We ran HSE06 on an InGeTaS5(1-11) slab (P-1) (outermost layer S, subsurface 2 S, from the bulk band edges) and found that its surface ionization energy is 6.0 eV. When KAu3Sn3 (Pmmn) is calculated with PBEsol, the volume is 24 Å³/atom. When it is measured, the volume is 23.64 Å³/atom (293 K, diffraction). When BaPtGaAl2 (I4mm) is calculated with r2SCAN, the states at Fermi level with spin-orbit coupling is 0.41 per eV per atom. We ran r2SCAN on Sr3MgZn2 (P4/mmm) and found that its absorption of a small sphere in water (400 to 700 nm) is 37 μm²/μm³ and its absorption of a small sphere in water (700 to 1350 nm) is 7.5 μm²/μm³.